{"compound": "Cr2CdSe4 spinel", "system": "at a temperature of 600 K", "method": "r²SCAN", "cubic forces at classical thermal displacements percent of harmonic": 24, "four phonon percent of heat carrying phonons scattering": 12, "tunnelling percent of conductivity": 6}
{"compound": "Bi6ZnO7(PO4)2", "space_group": "C2", "system": "F on O's site, site 4c at 0.07 0.91 0.71, in the growth that favours it most", "method": "r2SCAN with HSE06 band edges", "formation energy with Fermi level in mid gap [eV]": -0.44}
{"compound": "ordered Al0.5In0.5B4P3Sb2", "space_group": "Pm, #6", "method": "HSE06", "lattice constant a [Å]": 6.153, "lattice constant b [Å]": 3.553, "lattice constant c [Å]": 14.95, "density [g/cm³]": 4.622, "mean distance to the nearest neighbour [Å]": 2.064, "β of the conventional cell [°]": 97.87}
{"compound": "Ru2CrV5", "space_group": "I4/mmm, #139", "method": "r²SCAN", "plasma frequency [eV]": 4.50, "rms Fermi velocity [×10⁵ m/s]": 5.17, "resistivity times mean free path [×10⁻¹⁶ Ω m²]": 14.2, "lowest plasma frequency [eV]": 3.98, "highest plasma frequency [eV]": 4.73, "resistivity times mean free path along best axis [×10⁻¹⁶ Ω m²]": 13.1}
{"compound": "MgHgSe2", "space_group": "P3m1", "method": "r2SCAN+rVV10", "shear modulus [GPa]": 13.9, "Young's modulus [GPa]": 38.4, "Poisson ratio": 0.38, "density [g/cm³]": 5.78, "hydrostatic bulk modulus [GPa]": 51.4, "universal anisotropy index": 0.27}
{"compound": "YF3", "space_group": "P63/m", "system": "O on F's site", "method": "DD-RSH-CAM", "remark": "further charges may be stable", "transition level above valence band (+3/+2) [eV]": 1.73, "transition level below conduction band (+3/+2) [eV]": 12.56, "transition level above valence band (+2/+1) [eV]": 4.00, "transition level below conduction band (+2/+1) [eV]": 10.29, "transition level above valence band (+1/0) [eV]": 4.17, "transition level below conduction band (+1/0) [eV]": 10.12}
{"compound": "magnesiochromite (Cr2MgO4)", "method": "r2SCAN+U", "shear modulus [GPa]": 76.7, "Young's modulus [GPa]": 202, "Poisson ratio": 0.32, "density [g/cm³]": 4.39, "hydrostatic bulk modulus [GPa]": 187, "universal anisotropy index": 0.47, "experiment": "density = 4.43 g/cm³, bulk modulus = 189 GPa (spinel)"}
{"compound": "ordered CuIn0.5Al0.5Se2", "space_group": "I-42m, #121", "system": "holes", "method": "HSE06+SOC", "Seebeck coefficient at 600 K (doping 1e+18 per cm³) [μV/K]": 639, "Seebeck coefficient at 600 K (doping 1e+19 per cm³) [μV/K]": 442, "Seebeck coefficient at 600 K (doping 1e+20 per cm³) [μV/K]": 255, "Seebeck coefficient at 600 K (doping 1e+21 per cm³) [μV/K]": 114}
{"compound": "C10H16CuIN4S2", "space_group": "C2/c, #15", "method": "r2SCAN+rVV10 shifted to the HSE06 gap", "onset of direct absorption at 1 per μm [eV]": 4.22, "calculated onset above band gap [eV]": 0.12, "onset of direct absorption at 10 per μm [eV]": 4.28, "direct absorption at 589 nm [per μm]": 0.00, "efficiency of an ideal solar cell 0.5 μm thick by direct absorption [%]": 0.0}
{"compound": "CdSc2Se4", "space_group": "Fd-3m", "method": "r2SCAN+rVV10", "vibrational free energy (50 K) [meV/atom]": 28, "vibrational free energy (100 K) [meV/atom]": 23, "vibrational free energy (200 K) [meV/atom]": 2, "vibrational free energy (298 K) [meV/atom]": -31, "vibrational free energy (600 K) [meV/atom]": -174, "vibrational free energy (1000 K) [meV/atom]": -423}
{"compound": "hexagonal InSc3", "space_group": "P63/mmc, #194", "method": "PBE0", "net moment [μB/atom]": 0.38, "experiment": "saturation moment per atom = 0.03 μB"}
{"compound": "TmPO4", "space_group": "I41/amd, #141", "method": "r²SCAN", "bulk modulus [GPa]": 164, "experiment": "bulk modulus = 144 GPa (zircon, 300 K, high-pressure XRD)"}
{"compound": "NiOCl", "space_group": "Pmmn", "method": "r2SCAN+U+rVV10", "net moment [μB/atom]": 0.33}
{"compound": "PtCuZnAl", "space_group": "F-43m", "method": "r²SCAN", "reflectance (450 nm) [%]": 36, "reflectance (550 nm) [%]": 63, "reflectance (633 nm) [%]": 89, "reflectance (650 nm) [%]": 90}
{"compound": "Ag(111) on HfO2(111) (baddeleyite structure)", "method": "r2SCAN+rVV10 with HSE06 band edges", "electron barrier [eV]": 1.80}
{"compound": "YCu4In", "space_group": "F-43m", "system": "neutral Cu vacancy, Cu-rich", "method": "r²SCAN", "defect formation energy [eV]": 1.23}
{"compound": "In2MgPo4", "space_group": "I-42m, #121", "method": "r2SCAN+rVV10 shifted to the HSE06 gap", "refractive index at 589 nm (across c)": 3.92, "refractive index at 589 nm (along c)": 4.30}
{"compound": "HfTa2C2", "space_group": "Immm", "method": "PET-OMAD-S (machine-learned potential)", "shear modulus (Hill average) [GPa]": 142.0, "Young's modulus (Hill average) [GPa]": 349.9, "Poisson's ratio (Hill average)": 0.233, "longitudinal speed of sound in a polycrystal [km/s]": 5.400, "transverse speed of sound in a polycrystal [km/s]": 3.188, "elastic Debye temperature [K]": 442.5}
{"compound": "AgPt8", "space_group": "I4/mmm, #139", "method": "vdW-DF3-opt1", "energy of formation [eV/atom]": 0.02}
{"compound": "MgZrIr", "space_group": "Pnma", "method": "r²SCAN", "states at the Fermi level [per eV per atom]": 0.57}
{"compound": "a-Si0.5La0.31Zr0.19O0.942N0.602", "method": "r2SCAN with HSE06's shift", "remark": "a learned potential made the glass", "calculated Tauc gap [eV]": 3.955, "refractive index at 633 nm": 2.051}
{"compound": "BiInZr4N2", "space_group": "P-6m2, #187", "method": "r²SCAN", "mean Bader charge (Zr) [e]": 1.50, "mean Bader charge (In) [e]": -1.00, "mean Bader charge (Bi) [e]": -0.99, "mean Bader charge (N) [e]": -2.00}
{"compound": "CdAg2SiSeTe3", "space_group": "Cm, #8", "system": "-3.6% (100) biaxial strain, out-of-plane dimension fixed", "method": "HISS", "lowest optical phonon at the zone centre (negative if imaginary) [cm⁻¹]": 25.10}
{"compound": "NiIrCuGa", "space_group": "F-43m", "method": "r²SCAN", "states at Fermi level with spin-orbit coupling [per eV per atom]": 0.42}
{"compound": "Ca2RhB10", "space_group": "Pbam", "method": "r²SCAN", "field gradient Vzz (Ca) [×10²¹ V/m²]": 1.33, "field gradient's asymmetry (Ca)": 0.02, "quadrupole coupling size (Ca) [MHz]": 1.32, "highest NQR line (Ca) [MHz]": 0.282, "field gradient Vzz (Rh) [×10²¹ V/m²]": -7.03, "field gradient's asymmetry (Rh)": 0.84}
{"compound": "Pd6AuAl", "space_group": "P4/mmm", "method": "r²SCAN", "plasma frequency [eV]": 5.44, "rms Fermi velocity [×10⁵ m/s]": 4.43, "resistivity times mean free path [×10⁻¹⁶ Ω m²]": 8.97, "lowest plasma frequency [eV]": 5.34, "highest plasma frequency [eV]": 5.48, "resistivity times mean free path along best axis [×10⁻¹⁶ Ω m²]": 8.69}
{"compound": "Mo7Ti", "space_group": "P4/mmm, #123", "system": "-3% biaxial strain parallel to (001)", "method": "EAM (force field)", "lowest optical phonon at the zone centre (negative if imaginary) [cm⁻¹]": 158.6}
{"compound": "BiBa3P", "space_group": "Pnma, #62", "method": "r2SCAN and r2SCAN+rVV10", "static permittivity": 18.4}
{"compound": "NiCo", "space_group": "P4/nmm, #129", "method": "r²SCAN", "states at the Fermi level [per eV per atom]": 0.83}
{"compound": "MgSr2BaSi2O8", "space_group": "P-3m1, #164", "method": "r²SCAN", "mean Bader charge (Ba) [e]": 1.62, "mean Bader charge (Sr) [e]": 1.62, "mean Bader charge (Mg) [e]": 1.77, "mean Bader charge (Si) [e]": 3.29, "mean Bader charge (O) [e]": -1.65}
{"compound": "Sb8Te9", "space_group": "R-3m, #166", "system": "holes", "method": "r2SCAN+SOC", "remark": "The undoped crystal's own electrons and holes change the coefficient by 10 μV/K or more up to 10¹⁹ per cm³ at 300 K, up to 10²⁰ at 600 K and up to 10²⁰ at 900 K, and the second set's often at heavier doping and lower temperature too. Those values, of which some even have their sign reversed, hang on the overlap, and on giving electrons and holes the same relaxation time. r2SCAN can close a real gap. HSE06 gives these bands no gap", "Seebeck coefficient at 600 K (doping 1e+18 per cm³) [μV/K]": 25, "Seebeck coefficient at 600 K (doping 1e+19 per cm³) [μV/K]": 36, "Seebeck coefficient at 600 K (doping 1e+20 per cm³) [μV/K]": 77, "Seebeck coefficient at 600 K (doping 1e+21 per cm³) [μV/K]": 53}
{"compound": "AuMgBa2", "space_group": "Amm2, #38", "method": "r²SCAN", "energy of formation [eV/atom]": -0.39}